DFT results

Compound	Symmetry	System	observed	Functional	Remark	Result
Ba₂O₆PrSb	#148	p-type transport	-	HSE06 hybrid DFT	-	thermoelectric power at 600 K and a carrier density of 1e+18 cm⁻³ 840 μV/K; thermoelectric power at 600 K and a carrier density of 1e+19 cm⁻³ 642 μV/K; thermoelectric power at 600 K and a carrier density of 1e+20 cm⁻³ 444 μV/K; thermoelectric power at 600 K and a carrier density of 1e+21 cm⁻³ 246 μV/K
As₃GeNi₄Sr₂	#115	-	-	r2SCAN meta-GGA	-	ρλ figure of merit along the worst transport axis 21.9 ×10⁻¹⁶ Ω m²
Mg₃STe₂	#164	+1% isotropic strain within the (10-10) plane	-	r2SCAN meta-GGA	-	lowest zone-center optical phonon frequency (negative if imaginary) 63.06 cm^-1
NiP₄Si₃	#121	-	-	r²SCAN shifted to the HSE06 gap	-	calculated absorption onset energy minus bandgap 0.38 eV; photon energy at which the direct absorption coefficient reaches 10 μm⁻¹ 1.84 eV; α_direct at λ = 589 nm 20 per μm; η_max of an ideal 0.5 μm thick solar cell (direct transitions only) 21.6 %
CaLa₂Zn₆	#191	-	-	r2SCAN meta-GGA	-	mean atomic volume 22.4 Å3/atom
La4NiIn12	Im-3m	-	-	r2SCAN meta-GGA	-	free-carrier plasma energy without interband screening 3.16 eV; lowest plasmon energy ħω_pl 11.91 eV; negative of the ratio of the real to the imaginary part of the permittivity at 633 nm 0.55; solar absorptance of an opaque sample 32 %; daylight transmittance of a 10 nm film 20 %; mean imaginary dielectric constant ε₂ due to interband transitions at wavelengths of 800 to 2500 nm 55
C₂GdO₆Tl	#15	-	-	r2SCAN meta-GGA	-	Curie-Weiss temperature θCW -0.53 K
C₇H₈N₂O₄S	#2	-	-	r²SCAN+rVV10	-	distance to the convex hull 376 meV atom⁻¹; cohesion energy 4.65 eV/atom; ρ 1.72 g/cm3
Ga₅Ir₆Zn	#71	-	-	r2SCAN meta-GGA	-	n(Ga 4p) per atom summed over filled states 2.2; centre of gravity of the occupied Ga 4p states with respect to the Fermi energy -5.49 eV
Ba₄RhSb	#15	-	-	r2SCAN meta-GGA	-	DOS at EF 0.63 per eV per atom
white tin (Sn)	-	+0.8% isotropic strain within the (100) plane	unstrained Sn (I41/amd): volume = 27.06 Å³/atom (298 K, diffraction)	DFT-LDA	-	mean atomic volume 26.2 Å3/atom
BaF₅Sc	#71	-	-	r2SCAN meta-GGA	has imaginary modes	most imaginary phonon frequency -58 cm^-1; upper limit of the phonon spectrum 633 cm^-1; frequency of the uppermost LO branch as q → 0 633 cm^-1
HfO₆Sc₂V	#146	-	-	r²SCAN+U	without LO-TO splitting	maximum zone-center phonon frequency (no LO-TO splitting) 671 cm^-1
Fe₆Ni₅Rh	#65	-	-	r2SCAN meta-GGA	-	calculated band-gap energy 0.00 eV
MnO₆SnW	#163	-	-	r²SCAN+U	-	electron effective mass mn* (density of states) 1.8 mₑ; conduction-band effective DOS at room temperature 6e+19 per cm³; spacing of the two lowest conduction bands in the spin channel of the CBM 0.06 eV; valence-band hole effective mass 3.2 mₑ; hole DOS effective mass 6.6 mₑ; effective density of states for holes at room temperature 4.2e+20 per cm³
Mg₃S₂SnTe₂	#156	at p = 6 GPa	-	HSE06 hybrid DFT	-	calculated lowest direct band-gap energy E_dir 1.582 eV
As₄La₂NbRh₃	#115	-	-	r2SCAN meta-GGA	-	La 5d contribution to N(EF) in states per eV per La atom 0.24; La 4f contribution to N(EF) in states per eV per La atom 0.045; Nb 4d contribution to N(EF) in states per eV per Nb atom 0.76; Rh 4d contribution to N(EF) in states per eV per Rh atom 0.34; As 4s contribution to N(EF) in states per eV per As atom 0.037; As 4p contribution to N(EF) in states per eV per As atom 0.12
(110) Cu₃Ge₅P₆ surface	#217	-	-	r²SCAN+rVV10	may be polar	specific surface energy 1.13 J m-2
BaO₅Y₂Zn	#62	-	-	r2SCAN meta-GGA	-	Ba root mean square displacement (1D RMSD) at 298 K 0.087 angstrom; Y root mean square displacement (1D RMSD) at 298 K 0.063 angstrom; Zn root mean square displacement (1D RMSD) at 298 K 0.072 angstrom; O root mean square displacement (1D RMSD) at 298 K 0.085 angstrom
K2Zn(H2P2O7)2·2H2O	P-1	electrons	-	r²SCAN + spin-orbit coupling	-	thermoelectric power at 600 K and a carrier density of 1e+18 cm⁻³ -499 μV/K; thermoelectric power at 600 K and a carrier density of 1e+19 cm⁻³ -303 μV/K; thermoelectric power at 600 K and a carrier density of 1e+20 cm⁻³ -127 μV/K
CaHgSe₂	#166	-	-	DFT (PBEsol)	-	hole effective mass (harmonic mean over directions) 0.357 mₑ
CdMg₄Te₅	#156	-	-	r²SCAN+rVV10	without LO-TO splitting	maximum zone-center phonon frequency (no LO-TO splitting) 286 cm^-1
NaTl2AlF6	Fm-3m	(110) surface, 11.7 Å film	-	DFT-LDA	doubtful: it includes the strain energy of another functional's geometry	specific surface energy 0.48 J m-2
Al₅CoY	#123	-	-	r2SCAN meta-GGA	-	ε″ (interband, 0.5 eV) 24; ε″ (interband, 0.75 eV) 24; ε″ (interband, 1 eV) 18; ε″ (interband, 1.25 eV) 19; ε″ (interband, 1.5 eV) 21; ε″ (interband, 2 eV) 18
Pd₄PtTi	#65	-	-	r2SCAN meta-GGA	-	shear elastic modulus 78.3 GPa; modulus of elasticity 208 GPa; Poisson's ratio σ 0.33; ρ 12.4 g/cm3; bulk modulus B 200 GPa; universal anisotropic index 0.64
NaI(100)/Y₆WO₁₂(11-20) stack	-	-	-	r²SCAN+rVV10	-	work of separation W_sep 0.693 J m-2; minimum interfacial distance 2.30 angstrom; interface dipole Δ 1.48 eV
CdP₄Si₂Zn	#121	-	-	r2SCAN meta-GGA	-	formation energy per atom -0.26 eV/atom
a-ScTiZrLaOx (Sc:Ti:Zr:La = 29:27:25:19)	-	-	-	r²SCAN+rVV10	a learned potential made the glass	dielectric constant (electronic part) 4.61; ε(0) 24.0
InSe(0001) (P6₃/mmc)/BiSe₂(10-1) stack	-	-	-	r²SCAN+rVV10	-	work of separation W_sep 0.200 J m-2; minimum interfacial distance 3.10 angstrom; interface dipole Δ -0.335 eV
CdCl₆K₄	#167	-	a = 12.105, c = 14.909 Å (CdCl6K4 type)	r2SCAN meta-GGA	-	lattice constant a 12.11 angstrom; lattice constant c 14.93 angstrom
CoCr₂O₄(111) on a RbErO₂(0001) substrate	-	-	-	r²SCAN+rVV10 with HSE06 band edges	4f levels left out	ΔEv (CoCr₂O₄ relative to RbErO₂) -1.38 eV; ΔEc (CoCr₂O₄ relative to RbErO₂) -2.62 eV
BaCa₃Zn₂	#99	-	-	r2SCAN meta-GGA	without LO-TO splitting	maximum zone-center phonon frequency (no LO-TO splitting) 170 cm^-1